First-principles data

Task: estimate the DFT (r2SCAN) result for tetragonal Zr2IrN2 in I4/mmm, No. 139.
Answer: calculated band gap 0.00 eV

Q: What does hybrid DFT (HSE06) give for monoclinic UB2O6 in C2, No. 5?
A: The calculated least direct gap is 4.77 eV.

Q: What does DFT (LDA) give for trigonal TaWN in P3m1, No. 156?
A: The volume is 12.5 Å³/atom.

Q: What does AM05 give for trigonal AlNbCO in P3m1, No. 156?
A: The volume is 12.4 Å³/atom.

Q: What does r2SCAN+rVV10 give for MgGa2Se2S2 in R-3m?
A: The density is 4.14 g/cm³ and the cohesive energy is 3.70 eV/atom.

Q: What does PET-MAD-S 1.6 (machine-learned potential) give for trigonal MgBe2N2 in P-3m1, No. 164 (pressurized to 1.5 GPa)?
A: The mean lattice thermal conductivity at 300 K is 39.46 W/(m K), the lattice thermal conductivity across the c axis at 300 K is 45.48 W/(m K), the lattice thermal conductivity along the c axis at 300 K is 27.41 W/(m K) and the mean lattice thermal conductivity at 300 K with a single isotope of each element is 41.53 W/(m K).

Q: What does DFT (r2SCAN) give for orthorhombic Fe2Ga5Ge in Pnnm, No. 58?
A: The density is 7.09 g/cm³, the energy above competing phases is 51 meV/atom, the cohesive energy is 3.47 eV/atom and the states at Fermi level is 0.12 per eV per atom.

Q: What does DFT (PBE) give for bcc Ca?
A: The density is 1.58 g/cm³, the energy above competing phases is 17 meV/atom, the cohesive energy is 1.89 eV/atom and the states at Fermi level is 1.76 per eV per atom.
When it is measured, the density is 1.52 g/cm³ (bcc, 753 K). When Ca (fcc, Fm-3m) is measured, the cohesive energy is 1.84 eV per atom (0 K).

Q: What does DFT (PBE) give for K2Y3Mn2Te8 in P-3m1?
A: The volume is 36.1 Å³/atom.

Q: What does DFT (PBEsol) give for B1 LuS ((001) biaxial strain, ε = +0.75%)?
A: The resistivity times mean free path, ρλ (in the basal plane) is 9.387 10⁻¹⁶ Ω m², the resistivity times mean free path, ρλ (along c) is 9.082 10⁻¹⁶ Ω m², the energy relative to the unstrained cell is 2.022 meV/atom and the mean in-plane stress, positive in tension is 2.184 GPa.

Q: What does r2SCAN+rVV10 give for cubic LiTl2InF6 in Fm-3m, No. 225?
A: The formation energy is -2.59 eV/atom.

Task: estimate the DFT (PBE) result for tetragonal Al2PAs in P-4m2, No. 115.
Answer: calculated band gap 1.28 eV

Q: What does PET-OMat-S (machine-learned potential) give for delafossite CuGaO2 in R-3m, No. 166 ((0001) biaxial strain, ε∥ = +2.4%, ε⊥ = 0)?
A: The energy relative to the unstrained cell is 11.10 meV/atom and the mean in-plane stress, positive in tension is 6.224 GPa.

Task: estimate the HSE06 with PBE spin-orbit shift and PBE potential alignment result for the In2PAs/AlGa3Sb4 heterostructure with a cation-first interface and +0% strain in AlGa3Sb4 (remark: positive if it keeps its carrier in the second material).
Answer: valence band offset 0.509 eV and conduction band offset -0.782 eV

Q: What does DFT (r2SCAN) give for orthorhombic Sr3Bi2Co2O9 in Imm2, No. 44?
A: The largest atomic moment is 2.52 μB, the magnetisation is 0.00 T, the size of the spin polarisation at Fermi level is 0.0 % and the lead of parallel spins over the best other order is -167 meV per magnetic atom.

Q: What does r2SCAN+rVV10 give for orthorhombic BaMgH2F2 in Cmc2_1, No. 36?
A: The formation energy is -2.27 eV/atom.

Q: What does DFT (r2SCAN) give for orthorhombic MgB2C2 in Pmma, No. 51?
A: The shear modulus is 122 GPa and the Young's modulus is 296 GPa.

Q: What does HSE06@PBE give for tetragonal CdZnSe2 in P-4m2, No. 115 (-3% [001] uniaxial strain)?
A: The calculated smallest direct gap is 1.794 eV.
Measurements on unstrained CdZnSe2 (alloy, F-43m) find a band gap of 2.1 eV (experimental value quoted from Adachi's 2009 compilation).

Q: What does vdW-DF-C09 give for hexagonal KMgScH6 in P-6m2, No. 187?
A: The calculated smallest direct gap is 1.346 eV.

Q: What does rev-vdW-DF2 give for Zr2NCl2 in R-3m?
A: The magnetic moment is 0.00 μB/atom.

Q: What does DFT (r2SCAN) give for ZnMn3CrS5 in C2?
A: The density is 3.54 g/cm³, the energy above competing phases is 81 meV/atom and the cohesive energy is 3.92 eV/atom.

Q: What does DFT (PBEsol) give for tetragonal TiWRuIr in P4mm, No. 99 (in the TiWRuCu lattice)?
A: The resistivity times mean free path, ρλ (in the basal plane) is 7.964 10⁻¹⁶ Ω m² and the resistivity times mean free path, ρλ (along c) is 27.22 10⁻¹⁶ Ω m².

Task: estimate the DFT (r2SCAN) result for Heusler Cu2TiAl.
Answer: bulk modulus 150 GPa

Task: estimate the optB88-vdW result for Ga2ScN3 in I-4m2 (on the lattice of Ga2AlN3).
Answer: hole mass (harmonic mean over directions) 0.930 m_e

Task: estimate the PET-OMat-S+D3(BJ) (machine-learned potential) result for tetragonal GeSiC2 in P-4m2, No. 115 ((100) biaxial strain, ε = -2%).
Answer: energy relative to the unstrained cell 13.99 meV/atom and mean in-plane stress, positive in tension -10.43 GPa

Q: What does r2SCAN+rVV10 give for LaAuCd in P-62m?
A: The magnetic moment is 0.00 μB/atom.

Task: estimate the r2SCAN+rVV10 result for VMoO2F4 in I4/m.
Answer: formation energy -2.75 eV/atom

Q: What does DFT (PBEsol) give for hexagonal close-packed Os (pressurized to 4.5 GPa)?
A: The resistivity at 300 K is 6.6 μΩ cm.
Experiment gives Os (P63/mmc) at ambient pressure a resistivity of 8.1 μΩ cm (polycrystal, 273 K, handbook value).

Q: What does DFT (PBEsol) give for Ga4P2SbAs in Cm (-2.4% biaxial strain in the (001) plane)?
A: The lattice constant a is 14.49 Å, the lattice constant b is 3.896 Å, the lattice constant c is 6.952 Å, the density is 5.076 g/cm³, the mean distance to the nearest neighbour is 2.387 Å and the shortest distance from P to its first shell of neighbours is 2.338 Å.

Task: estimate the DFT (r2SCAN) result for SrMgPd2Ag in Pmmn (no spin).
Answer: density 6.91 g/cm³, cohesive energy 3.38 eV/atom and states at Fermi level 0.32 per eV per atom

Task: estimate the DFT (PBEsol) result for tetragonal HfGeS in P4/nmm, No. 129.
Answer: lattice constant a 3.589 Å, lattice constant c 7.856 Å, density 9.296 g/cm³, mean distance to the nearest neighbour 2.624 Å and mean distance from Ge to its 8 nearest neighbours 2.675 Å
Experimentally, it has a = 3.61, c = 7.94 Å (diffraction) and a density of 9.09 g/cm³ (tetragonal, X-ray density).

Q: What does r2SCAN+rVV10 give for orthorhombic Li2Hg3PbBi4 in Pmmm, No. 47?
A: The width of the hyperbolic range of photon energy is 0.00 eV, the chroma C* is 3, the lightness L* is 93, the redness a* is 1, the yellowness b* is 3 and the least plasma energy over polarisations is 4.76 eV.